Simulation summary

1. GeSb2Se4 in R3m: vdW-DF-cx net magnetic moment μ 0.00 μ_B/atom
2. Li2ZnGeO4 in Pmn21: PBEsol net magnetic moment μ 0.00 μ_B/atom
3. GaTaW8Se3S15 in P-3m1: r2SCAN+rVV10 net magnetic moment μ 0.00 μ_B/atom
4. Ti6InGa2 in C2/m: r2SCAN net magnetic moment μ 0.26 μ_B/atom
5. Th4TiN5 in Pmmn: r2SCAN net magnetic moment μ 0.00 μ_B/atom
6. Mo4Se3 in R-3m, on the lattice of Bi4Se3: HSE06 net magnetic moment μ 0.86 μ_B/atom
7. Ti6VBi in Amm2: r2SCAN net magnetic moment μ 0.00 μ_B/atom
8. Np2Rh2In in P4/mbm: r2SCAN net magnetic moment μ 0.00 μ_B/atom
9. CuSeO3 in P21/c: r2SCAN+rVV10 net magnetic moment μ 0.00 μ_B/atom [lab value: CuSeO3 (Pnma): saturation moment per atom = 0.14 μB (powder, magnetometry)]
10. Cr6PdPtN2 in Fm-3m, +6.75% shear strain between [001] and [110]: r2SCAN (remark: doubtful: two programs disagree under PBEsol) net magnetic moment μ 0.00 μ_B/atom
11. C2O2F6 in C2: r2SCAN+rVV10 net magnetic moment μ 0.00 μ_B/atom
12. Yb3Cu3(TeO3)4Cl6 in P2/c: r2SCAN+rVV10 net magnetic moment μ 0.00 μ_B/atom
13. Ca6AgSi2 in Immm: r2SCAN net magnetic moment μ 0.05 μ_B/atom
14. Sc2GeSiO2 in P-4m2: r2SCAN net magnetic moment μ 0.00 μ_B/atom
15. Mn2NbSe6 in C2/m: r2SCAN+rVV10 net magnetic moment μ 0.76 μ_B/atom
16. Co7As4 in Amm2: r2SCAN net magnetic moment μ 0.04 μ_B/atom
17. Si3O4N2H2 in C2/c: r2SCAN+rVV10 net magnetic moment μ 0.00 μ_B/atom
18. La5Tl2Bi2 in Cmce: r2SCAN (remark: the magnetic order is undecided) net magnetic moment μ 0.11 μ_B/atom
19. Ba3Gd2P4S16 in Pbcn: BLYP (remark: in its own antiferromagnetic order) net magnetic moment μ 0.00 μ_B/atom
20. BaZnIrO5 in C2/c: r2SCAN net magnetic moment μ 0.00 μ_B/atom
21. TaWMn4 in P-3m1: r2SCAN net magnetic moment μ 0.00 μ_B/atom
22. Bi3GaTe6 in P21/m: r2SCAN+rVV10 net magnetic moment μ 0.00 μ_B/atom
23. BaMn2C2 in I4/mmm, (101) surface, 10.2 Å film: LDA net magnetic moment μ 0.35 μ_B/atom
24. Sc5Co4Pd in P4/mmm: r2SCAN net magnetic moment μ 0.13 μ_B/atom
25. Na3CrPu2Se6 in C2/m: r2SCAN net magnetic moment μ 1.08 μ_B/atom
26. CaPbS2 in I41/amd: r2SCAN net magnetic moment μ 0.00 μ_B/atom
27. Mn6FeGaN2 in Fm-3m: PBEsol net magnetic moment μ 0.04 μ_B/atom
28. Ho2S3 in R-3c: HSE06 (remark: 4f moments left out) net magnetic moment μ 0.00 μ_B/atom
29. ScTh3P2O3N in P3m1: r2SCAN net magnetic moment μ 0.00 μ_B/atom
30. Sc3MgAu4 in R-3m: r2SCAN net magnetic moment μ 0.00 μ_B/atom
31. NdCo4B in P6/mmm: r2SCAN (remark: 4f moments left out; the magnetic order is undecided) net magnetic moment μ 0.73 μ_B/atom [lab value: saturation moment per atom = 0.98 μB]
32. SrLaMnTiO6 in Pc: r2SCAN+U net magnetic moment μ 0.00 μ_B/atom